{"compound": "hexagonal close-packed titanium", "system": "at 6 GPa", "method": "r²SCAN", "volume per atom [Å3/atom]": 16.5, "expt.": "Ti (P63/mmc) at ambient pressure: volume = 17.66 Å³/atom (diffraction)"}
{"compound": "MgAgSn", "space_group": "F-43m", "method": "TPSS", "volume per atom [Å3/atom]": 22.9}
{"compound": "zinc blende aluminum phosphide", "space_group": "F-43m", "system": "+1% [111] uniaxial strain", "method": "r²SCAN", "volume per atom [Å3/atom]": 20.6}
{"compound": "AlBN2", "space_group": "Cm", "system": "+0.5% biaxial strain parallel to (001)", "method": "DFT-LDA", "volume per atom [Å3/atom]": 8.9}
{"compound": "Fe2MgO3", "space_group": "P-3m1", "method": "HSE", "volume per atom [Å3/atom]": 9.8}
{"compound": "barium azide", "space_group": "P63/m", "method": "r²SCAN", "volume per atom [Å3/atom]": 24.8}
{"compound": "silver", "space_group": "Fm-3m", "system": "at 3 GPa", "method": "r²SCAN", "volume per atom [Å3/atom]": 16.8, "expt.": "Ag (Fm-3m) at ambient pressure: volume = 17.05 Å³/atom (293 K, diffraction)"}
{"compound": "Hf3SiO8", "space_group": "Cm", "method": "r²SCAN", "volume per atom [Å3/atom]": 10.6}
{"compound": "PtTeSe", "space_group": "P3m1", "method": "r2SCAN+D4", "volume per atom [Å3/atom]": 22.8}
{"compound": "Na2B2O5", "space_group": "C2", "method": "r2SCAN+rVV10", "volume per atom [Å3/atom]": 9.1}
{"compound": "fcc palladium", "system": "-2% biaxial strain parallel to (001)", "method": "GGA-PBE", "volume per atom [Å3/atom]": 15.2, "expt.": "unstrained Pd (Fm-3m): volume = 14.71 Å³/atom (diffraction)"}
{"compound": "B2 IrY", "method": "DFT-LDA", "volume per atom [Å3/atom]": 18.9, "expt.": "volume = 19.65 Å³/atom (diffraction)"}